First-principles data

Within GGA-PBEsol, CdAgAsS4 (I-4) (remark: doubtful) is found to have a directional harmonic mean hole mass ⟨1/mh*⟩⁻¹ of 0.435 m₀. Within HSE06+D3(BJ), TlKSrO2 (C2/m) is found to have a directional harmonic mean hole mass ⟨1/mh*⟩⁻¹ of 1.338 m₀. Within GGA-PBEsol, PbZnLi2O4 (I-42m) is found to have a directional harmonic mean hole mass ⟨1/mh*⟩⁻¹ of 0.673 m₀, a G_VRH of 28.29 GPa, a Young's modulus E in the Hill approximation of 75.49 GPa, an elastic constant C11 of 116.5 GPa and an elastic constant C12 of 84.95 GPa. Ag2POF5 (Imm2) was studied in GGA-PBEsol (remark: doubtful), where its directional harmonic mean hole mass ⟨1/mh*⟩⁻¹ equals 7.119 m₀. Within GGA-PBEsol, ZnPbCs2F6 (Fm-3m) is found to have a directional harmonic mean hole mass ⟨1/mh*⟩⁻¹ of 0.859 m₀, a G_VRH of 23.61 GPa, a Young's modulus E in the Hill approximation of 62.55 GPa, an elastic constant C11 of 101.4 GPa and an elastic constant C12 of 38.44 GPa. Within GGA-PBEsol, Al2Ga4BP7 (R3m) is found to have a directional harmonic mean hole mass ⟨1/mh*⟩⁻¹ of 0.261 m₀, a G_VRH of 52.60 GPa, a Young's modulus E in the Hill approximation of 132.3 GPa, an elastic constant C11 of 162.8 GPa and an elastic constant C12 of 56.05 GPa. Within HSEsol, GaKSiSeS3 (P1) (remark: doubtful) is found to have a directional harmonic mean hole mass ⟨1/mh*⟩⁻¹ of 1.502 m₀. MgCa3Te4 (Pm-3m) was studied in GGA-PBEsol, where its directional harmonic mean hole mass ⟨1/mh*⟩⁻¹ equals 0.216 m₀, its G_VRH equals 25.91 GPa, its Young's modulus E in the Hill approximation equals 64.49 GPa, its maximum zone-centre phonon frequency ω_max of the modelled cell equals 187.3 cm^-1, its formation energy referenced to the Fm-3m phases of CaTe and MgTe equals 32.00 meV atom⁻¹ and its Poisson's ratio νH in the Hill approximation equals 0.245. Within r²SCAN, stannite CdCu2SiTe4 (I-42m) (+1.2% biaxial strain in the (110) plane) is found to have a directional harmonic mean hole mass ⟨1/mh*⟩⁻¹ of 0.209 m₀, an E_strain of 2.349 meV atom⁻¹ and an average of the two in-plane principal stresses (tension taken as positive) of 1.163 GPa. SeBr3 (Cm) was studied in rev-vdW-DF2, where its directional harmonic mean hole mass ⟨1/mh*⟩⁻¹ equals 1.989 m₀. CBr4N2S3 (Pna21) (at 3 GPa) was studied in r2SCAN+D3(BJ), where its directional harmonic mean hole mass ⟨1/mh*⟩⁻¹ equals 2.112 m₀. VAg3Te4 (P-43m) was studied in GGA-PBEsol, where its directional harmonic mean hole mass ⟨1/mh*⟩⁻¹ equals 0.415 m₀, its G_VRH equals 8.48 GPa, its Young's modulus E in the Hill approximation equals 22.48 GPa, its elastic constant C11 equals 38.22 GPa and its elastic constant C12 equals 13.14 GPa. Within LDA, chalcopyrite GaCuTe2 (I-42d) is found to have a directional harmonic mean hole mass ⟨1/mh*⟩⁻¹ of 0.120 m₀. Measurements on GaCuTe2 (I-42d) find a hole mass of 0.65 m_e (powder, doped, 300 K, density-of-states mass from measured Seebeck and Hall data). Zn4Cd2MgTe7 (R3m) (-0.75% biaxial strain in the (0001) plane) was studied in GGA-PBEsol, where its directional harmonic mean hole mass ⟨1/mh*⟩⁻¹ equals 0.236 m₀, its E_strain equals 1.025 meV atom⁻¹ and its average of the two in-plane principal stresses (tension taken as positive) equals -0.634 GPa. Within r²SCAN, ScYSe2O6F2 (Pm) (-0.8% biaxial strain in the (010) plane) (remark: doubtful) is found to have a directional harmonic mean hole mass ⟨1/mh*⟩⁻¹ of 1.887 m₀. Within AM05, InTl2KF4 (Pm) (remark: doubtful) is found to have a directional harmonic mean hole mass ⟨1/mh*⟩⁻¹ of 2.527 m₀. Within r2SCAN+SOC, Sc3LuC3 (Cc) is found to have a directional harmonic mean hole mass ⟨1/mh*⟩⁻¹ of 0.186 m₀. SiIBr2 (C2/m) was studied in LDA, where its directional harmonic mean hole mass ⟨1/mh*⟩⁻¹ equals 1.859 m₀. Within GGA-PBEsol, RhRbNa2Cl6 (R3) (remark: doubtful) is found to have a directional harmonic mean hole mass ⟨1/mh*⟩⁻¹ of 4.132 m₀. PdGeS (Pca21) (-0.75% biaxial strain in the (010) plane) was studied in GGA-PBEsol (remark: doubtful: the gap is so narrow that the bands may be inverted), where its directional harmonic mean hole mass ⟨1/mh*⟩⁻¹ equals 0.369 m₀. Within r2SCAN+D3(BJ)-ATM, GaScAg2Se2Te2 (C2) is found to have a directional harmonic mean hole mass ⟨1/mh*⟩⁻¹ of 0.663 m₀. Within TASK, BeHgS2 (R3m) is found to have a directional harmonic mean hole mass ⟨1/mh*⟩⁻¹ of 0.515 m₀. AlSc3Mg2O8 (R-3m) was studied in GGA-PBEsol (remark: doubtful), where its directional harmonic mean hole mass ⟨1/mh*⟩⁻¹ equals 1.125 m₀. Within GGA-PBEsol, LiAs3O8 (C2/m) (-1.5% biaxial strain in the (001) plane) (remark: doubtful) is found to have a directional harmonic mean hole mass ⟨1/mh*⟩⁻¹ of 2.587 m₀. Within GGA-PBEsol, WIn2O6 (C2/m) (on the lattice of Bi2WO6) (remark: doubtful) is found to have a directional harmonic mean hole mass ⟨1/mh*⟩⁻¹ of 2.814 m₀. Within GGA-PBEsol, Li2ReBr4Cl2 (P-1) (remark: not the ground state; doubtful) is found to have a directional harmonic mean hole mass ⟨1/mh*⟩⁻¹ of 1.833 m₀. Within GGA-PBEsol, C12H12Cl4N2Pt (P-1) (remark: doubtful) is found to have a directional harmonic mean hole mass ⟨1/mh*⟩⁻¹ of 3.770 m₀. Within r²SCAN, ZnCu2SiS2Se2 (Fmm2) is found to have a directional harmonic mean hole mass ⟨1/mh*⟩⁻¹ of 0.464 m₀. Within vdW-DF-cx, AlYO3 (Imma) is found to have a directional harmonic mean hole mass ⟨1/mh*⟩⁻¹ of 0.985 m₀. Within rVV10, C18Cl12 (C2/c) is found to have a directional harmonic mean hole mass ⟨1/mh*⟩⁻¹ of 5.771 m₀, a G_VRH of 4.77 GPa, a Young's modulus E in the Hill approximation of 12.27 GPa and a Poisson's ratio νH in the Hill approximation of 0.286. Within r²SCAN, In3Sc4N7 (I4/mmm) (at 6 GPa) is found to have a directional harmonic mean hole mass ⟨1/mh*⟩⁻¹ of 0.498 m₀ and a median of the energy distribution of optical transitions of 5.707 eV. CH3N3O2Se (P-1) (+1.6% biaxial strain in the (010) plane, other dimensions held) was studied in r2SCAN+D3(BJ), where its directional harmonic mean hole mass ⟨1/mh*⟩⁻¹ equals 3.971 m₀, its E_strain equals 0.575 meV atom⁻¹ and its average of the two in-plane principal stresses (tension taken as positive) equals 0.473 GPa.